DFT results

- NbZrSi<sub>2</sub> (Pmc2<sub>1</sub>, #26): r2SCAN volume 16.4 Å³ per atom
- GaNiZr<sub>4</sub> (P4/mcc, #124): HSE12s volume 19.4 Å³ per atom
- AuYO (P4/nmm, #129): MACE-MPA-0 (machine-learned potential) volume 18.1 Å³ per atom
- Pt<sub>3</sub>SrSi (P4mm, #99): PBEsol volume 18.3 Å³ per atom
- Pd<sub>6</sub>BaO<sub>8</sub> (Fm-3m, #225): r2SCAN volume 15.5 Å³ per atom
- Ga<sub>2</sub>SiO<sub>5</sub> (Pnma, #62), P = 9 GPa: MACE-MPA-0 (machine-learned potential) volume 11.0 Å³ per atom
- NiYH<sub>3</sub> (Cmcm, #63): r2SCAN volume 9.3 Å³ per atom
- CdSiPAs (I212121): r2SCAN volume 22.5 Å³ per atom
- BaFeRuAs2 (I-4m2): r2SCAN volume 21.2 Å³ per atom
- Rb<sub>6</sub>O<sub>2</sub>Se (P31m, #157): r²SCAN+rVV10 volume 30.2 Å³ per atom
- Bi<sub>2</sub>FeSrO<sub>6</sub> (R3, #146): PET-OMat-S (machine-learned potential) volume 15.2 Å³ per atom
- ScLaGe (I4/mmm, #139): r2SCAN volume 26.1 Å³ per atom
- ZrSb (Cmcm): r2SCAN volume 23.8 Å³ per atom
- NbMoVS<sub>6</sub> (Cm, #8): HSE06+D3(BJ) volume 16.7 Å³ per atom
- CuMnAs (Pnma, #62): r2SCAN volume 15.2 Å³ per atom
- zinc-blende CdSe: r2SCAN volume 28.8 Å³ per atom [measured: CdSe (P63mc): volume = 28.05 Å³/atom (diffraction)]